First-principles data

Hf2CrPd [#225] by r²SCAN -> density of electronic states g(E) within roughly 0.2 eV on either side of the Fermi level 0.600 states/eV per atom, mean Fermi velocity ⟨vF⟩ 3.064 10⁵ m/s, shear modulus (VRH average) 60.81 GPa, Young's modulus (Voigt–Reuss–Hill average) 162.0 GPa, C11 265.1 GPa, C12 109.2 GPa
TiW3 [#71] by r²SCAN -> density of electronic states g(E) within roughly 0.2 eV on either side of the Fermi level 0.720 states/eV per atom, mean Fermi velocity ⟨vF⟩ 4.495 10⁵ m/s
Mo2CoB2 [Immm], +1% biaxial strain in the (001) plane, other dimensions held by r²SCAN -> density of electronic states g(E) within roughly 0.2 eV on either side of the Fermi level 0.529 states/eV per atom, E_strained − E_unstrained 4.894 meV per atom, average of the two in-plane principal stresses (tension taken as positive) 7.536 GPa
PtNO2F6 [Cmmm], -1.6% uniaxial strain along [010] by rev-vdW-DF2 -> density of electronic states g(E) within roughly 0.2 eV on either side of the Fermi level 0.706 states/eV per atom, electron spin polarization in an energy window around EF -71.51 %, largest atomic spin magnetic moment 0.454 μ_B, E_strained − E_unstrained 0.558 meV per atom, uniaxial stress σ (positive in tension) -0.578 GPa
MgNi4P2 [R-3m] by PBEsol -> density of electronic states g(E) within roughly 0.2 eV on either side of the Fermi level 0.554 states/eV per atom, shear modulus (VRH average) 46.29 GPa, Young's modulus (Voigt–Reuss–Hill average) 124.0 GPa, C11 284.3 GPa, C12 133.2 GPa, C13 86.31 GPa
VNi [#65], on the lattice of VRh by PBEsol -> density of electronic states g(E) within roughly 0.2 eV on either side of the Fermi level 1.654 states/eV per atom, mean Fermi velocity ⟨vF⟩ 1.764 10⁵ m/s
Mn2FeSn [#216] by LDA (VWN) -> density of electronic states g(E) within roughly 0.2 eV on either side of the Fermi level 1.107 states/eV per atom, mean Fermi velocity ⟨vF⟩ 2.140 10⁵ m/s, electron spin polarization in an energy window around EF -24.95 %, largest atomic spin magnetic moment 2.964 μ_B
Fe3Ge [Fm-3m], +1.2% uniaxial strain along [111] by PBEsol+SOC -> density of electronic states g(E) within roughly 0.2 eV on either side of the Fermi level 0.882 states/eV per atom, largest atomic spin magnetic moment 2.539 μ_B, magnitude of the largest atomic orbital magnetic moment 0.051 μ_B [experiment: unstrained Fe3Ge (Pm-3m): ordered moment 2.2 μB (for Fe, magnetization and Mossbauer spectroscopy)]
SnGe4 [R3m], +0.8% uniaxial strain along [0001] by revTPSS -> density of electronic states g(E) within roughly 0.2 eV on either side of the Fermi level 0.051 states/eV per atom
Ni3Cu7 [#12], (010) slab, 5.3 Å film by r²SCAN -> density of electronic states g(E) within roughly 0.2 eV on either side of the Fermi level 1.004 states/eV per atom
W2CoNiSi2 [#166] by PBEsol -> density of electronic states g(E) within roughly 0.2 eV on either side of the Fermi level 0.744 states/eV per atom
CaC2-type yttrium dicarbide, +2% biaxial strain in the (001) plane by rSCAN -> density of electronic states g(E) within roughly 0.2 eV on either side of the Fermi level 0.249 states/eV per atom, mean Fermi velocity ⟨vF⟩ 9.508 10⁵ m/s, E_strained − E_unstrained 8.399 meV per atom, average of the two in-plane principal stresses (tension taken as positive) 4.758 GPa
ordered Ba0.5Sr0.5Mg2 [#216] by SCAN -> density of electronic states g(E) within roughly 0.2 eV on either side of the Fermi level 0.866 states/eV per atom
RbCo2Se2 [I4/mmm], on the lattice of CsCo2Se2 by PBEsol+SOC -> density of electronic states g(E) within roughly 0.2 eV on either side of the Fermi level 0.837 states/eV per atom, largest atomic spin magnetic moment 0.844 μ_B, magnitude of the largest atomic orbital magnetic moment 0.018 μ_B [experiment: unstrained RbCo2Se2 (I4/mmm): ordered moment 0.59 μB (single crystal, for Co, SQUID-VSM magnetisation)]
B11 TiAu by HSE06 -> density of electronic states g(E) within roughly 0.2 eV on either side of the Fermi level 0.387 states/eV per atom, mean Fermi velocity ⟨vF⟩ 5.840 10⁵ m/s
LuCo4Au [#216] by PBEsol (remark: doubtful) -> density of electronic states g(E) within roughly 0.2 eV on either side of the Fermi level 1.325 states/eV per atom
Y3Cu2Zn4, (001)-oriented film, about 8 Å thick (on the ordered crystal's own axes), with La for the outermost Y by HSE06 -> density of electronic states g(E) within roughly 0.2 eV on either side of the Fermi level 0.777 states/eV per atom
Pd5Ag [#123] by HSE06 -> density of electronic states g(E) within roughly 0.2 eV on either side of the Fermi level 0.988 states/eV per atom
YNi2Si2 [I4/mmm], +1% biaxial strain in the (110) plane by r²SCAN -> density of electronic states g(E) within roughly 0.2 eV on either side of the Fermi level 0.604 states/eV per atom, E_strained − E_unstrained 2.399 meV per atom, average of the two in-plane principal stresses (tension taken as positive) 2.411 GPa
In3CdBi [#11] by PBEsol (remark: doubtful) -> density of electronic states g(E) within roughly 0.2 eV on either side of the Fermi level 0.438 states/eV per atom
tetragonal iron disilicide, -2.4% biaxial strain in the (001) plane, other dimensions held by PBEsol -> density of electronic states g(E) within roughly 0.2 eV on either side of the Fermi level 0.361 states/eV per atom, mean Fermi velocity ⟨vF⟩ 2.797 10⁵ m/s, E_strained − E_unstrained 21.17 meV per atom, average of the two in-plane principal stresses (tension taken as positive) -12.18 GPa
BaRh2In, (10-10)-oriented film, about 12 Å thick (on the ordered crystal's own axes), with Ir for the outermost Rh by r²SCAN -> density of electronic states g(E) within roughly 0.2 eV on either side of the Fermi level 0.600 states/eV per atom
Lu4AsTe3 [Cmmm], at 1.5 GPa by PBEsol -> density of electronic states g(E) within roughly 0.2 eV on either side of the Fermi level 0.383 states/eV per atom
La2Au3Ag [#25], on the lattice of La2Au3Cu by PBEsol -> density of electronic states g(E) within roughly 0.2 eV on either side of the Fermi level 0.714 states/eV per atom, intraband plasma frequency ωp (isotropic average) 4.765 eV, orientationally averaged ρλ figure of merit 12.85 10⁻¹⁶ Ω m²